Within PBEsol+DMFT, hexagonal ordered W₀.₈Mo₀.₂C (P-6m2, #187) is found to have a coefficient of the T-linear term in the electronic heat capacity of 0.742 mJ/(mol K²).
Within r2SCAN, tetragonal Cu₃Ga₄IrSr₂ (P-4m2, #115) is found to have an energy above the convex hull of 53 meV/atom, a cohesive energy of the solid of 3.76 eV atom⁻¹, a N(EF) of 0.47 per eV per atom, a γ_bare of 11.1 mJ/(mol K²), a crystallographic density Dx of 7.42 g/cm³ and a formation energy with SOC of -0.382 eV atom⁻¹.
Within r2SCAN, orthorhombic HfMnSi (Pnma, #62) is found to have a molar heat capacity at constant volume at 50 K of 13.8 J/(mol K), a molar heat capacity at constant volume at 100 K of 36.6 J/(mol K), a molar heat capacity at constant volume at 200 K of 59.1 J/(mol K), a molar heat capacity at constant volume at 298 K of 66.9 J/(mol K), a molar heat capacity at constant volume at 600 K of 72.6 J/(mol K) and a molar heat capacity at constant volume at 1000 K of 74.1 J/(mol K).
Within r2SCAN, orthorhombic Ca₂Y (Cmcm, #63) is found to have an energy above the convex hull of 65 meV/atom, a cohesive energy of the solid of 2.70 eV atom⁻¹, a N(EF) of 0.99 per eV per atom, a γ_bare of 6.99 mJ/(mol K²) and a crystallographic density Dx of 2.41 g/cm³.
monoclinic FeMgN₄W₂ (P2₁/m, #11) was studied in r2SCAN, where its energy above the convex hull equals 49 meV/atom, its cohesive energy of the solid equals 5.87 eV atom⁻¹, its N(EF) equals 0.08 per eV per atom, its γ_bare equals 1.60 mJ/(mol K²), its crystallographic density Dx equals 10.58 g/cm³ and its formation energy with SOC equals -0.673 eV atom⁻¹.
tetragonal As₂BaOTi₂ (P4/mmm, #123) was studied in PBEsol+DMFT, where its coefficient of the T-linear term in the electronic heat capacity equals 10.446 mJ/(mol K²).
Within r2SCAN+rVV10, amorphous silicon calcium boron oxide (Si₀.₆₂Ca₀.₂₃B₀.₁₅O₁.₆₉₅) (remark: a learned potential made the glass) is found to have a vibrational entropy at 300 K of 1.86 k_B per atom and a vibrational zero-point energy of 99.7 meV/atom.
Within r2SCAN, Ba2Pd4SbAs3 (P-4m2) is found to have an energy above the convex hull of 40 meV/atom, a cohesive energy of the solid of 3.98 eV atom⁻¹, a N(EF) of 0.54 per eV per atom, a γ_bare of 12.6 mJ/(mol K²), a crystallographic density Dx of 7.91 g/cm³ and a formation energy with SOC of -0.813 eV atom⁻¹.
Ti2Si (I4/mcm) was studied in PBEsol+DMFT, where its coefficient of the T-linear term in the electronic heat capacity equals 4.053 mJ/(mol K²).
Within PBEsol+DMFT, monoclinic ordered MnSi₀.₅Ge₀.₅ (P2₁, #4) (under biaxial strain of +0.8% in the (001) plane) is found to have a coefficient of the T-linear term in the electronic heat capacity of 14.034 mJ/(mol K²).
SrSbSe2F (P4/nmm) was studied in r2SCAN+rVV10, where its energy above the convex hull equals 0.0 meV/atom, its cohesive energy of the solid equals 4.12 eV atom⁻¹, its N(EF) equals 0.005 per eV per atom, its γ_bare equals 0.065 mJ/(mol K²), its crystallographic density Dx equals 5.38 g/cm³ and its formation energy with SOC equals -1.911 eV atom⁻¹.
Within r2SCAN+U, SrNi3(CO3)4 (R32) is found to have a vib. entropy (50 K) of 20 J/(mol K), a vib. entropy (100 K) of 82 J/(mol K), a vib. entropy (200 K) of 216 J/(mol K), a vib. entropy (298 K) of 328 J/(mol K), a vib. entropy (600 K) of 582 J/(mol K) and a vib. entropy (1000 K) of 806 J/(mol K).
Within r2SCAN, cubic CRh₃Sm (Pm-3m, #221) is found to have an energy above the convex hull of 0.0 meV/atom, a N(EF) of 0.12 per eV per atom, a γ_bare of 1.40 mJ/(mol K²) and a crystallographic density Dx of 10.71 g/cm³.
orthorhombic RhSiY₂ (Amm2, #38) was studied in PBEsol+DMFT, where its coefficient of the T-linear term in the electronic heat capacity equals 6.256 mJ/(mol K²).
hexagonal CuHf₆Sb₂ (P-62m, #189) was studied in r2SCAN, where its energy above the convex hull equals 0.0 meV/atom, its cohesive energy of the solid equals 5.70 eV atom⁻¹, its N(EF) equals 0.65 per eV per atom, its γ_bare equals 13.77 mJ/(mol K²), its crystallographic density Dx equals 12.26 g/cm³ and its formation energy with SOC equals -0.463 eV atom⁻¹.
orthorhombic RuTa₂ (Fmmm, #69) was studied in PBEsol+DMFT, where its coefficient of the T-linear term in the electronic heat capacity equals 9.033 mJ/(mol K²).
Within PBEsol, cubic GeAs₂ (germanium diarsenide) (Pa-3, #205) is found to have a lowest optical phonon frequency at Γ (imaginary shown as negative) of 55.51 1/cm, a linear CTE α_avg (300 K) of 13.41 ppm/K, a Gruneisen gamma at 300 K of 1.425, a molar heat capacity at constant pressure and 300 K of 73.59 J/(mol K) and a S(298.15 K) of 114.27 J/(mol K).
Within r2SCAN, cubic MgPt₇ (Fm-3m, #225) is found to have an energy above the convex hull of 0.0 meV/atom, a cohesive energy of the solid of 5.53 eV atom⁻¹, a N(EF) of 1.14 per eV per atom, a γ_bare of 21.44 mJ/(mol K²), a crystallographic density Dx of 18.96 g/cm³ and a formation energy with SOC of -0.337 eV atom⁻¹. Measurements on MgPt7 (Fm-3m) find a formation enthalpy of -211.2 kJ/mol (powder, 298 K, solution calorimetry in liquid tin).
tetragonal Co₂P₂Zr (I4/mmm, #139) was studied in PBEsol+DMFT, where its coefficient of the T-linear term in the electronic heat capacity equals 18.380 mJ/(mol K²).
orthorhombic BaHf₅Sn₃ (Immm, #71) was studied in PET-MAD, harmonic, on a structure that the potential relaxed and DFT didn't, where its upper edge divided by lower edge of the lowest-frequency gap in the phonon spectrum computed with a machine-learning force field (1 without a gap) equals 1, its vibrational zero-point energy calculated with a machine learning force field equals 19.2 meV/atom and its MLIP vibrational entropy S_vib at 298 K equals 400.5 J/(mol K).
tetragonal B₂PSb (I-42d, #122) was studied in PET-OMAD-S (machine-learned potential), where its S(298.15 K) equals 64.68 J/(mol K).
orthorhombic Ga₃Ni₂Sr₃ (Cmcm, #63) was studied in r2SCAN, where its energy above the convex hull equals 74 meV/atom, its cohesive energy of the solid equals 3.26 eV atom⁻¹, its N(EF) equals 0.51 per eV per atom, its γ_bare equals 9.68 mJ/(mol K²) and its crystallographic density Dx equals 5.18 g/cm³.
hexagonal Cu₂Yb (P6₃/mmc, #194) was studied in r2SCAN, where its energy above the convex hull equals 8 meV/atom, its cohesive energy of the solid equals 3.48 eV atom⁻¹, its N(EF) equals 0.63 per eV per atom, its γ_bare equals 4.44 mJ/(mol K²), its crystallographic density Dx equals 10.22 g/cm³ and its formation energy with SOC equals -0.228 eV atom⁻¹.
tetragonal MnNbRhTi (P4mm, #99) was studied in r2SCAN, where its energy above the convex hull equals 89 meV/atom, its cohesive energy of the solid equals 5.31 eV atom⁻¹, its N(EF) equals 0.45 per eV per atom, its γ_bare equals 4.28 mJ/(mol K²) and its crystallographic density Dx equals 8.11 g/cm³.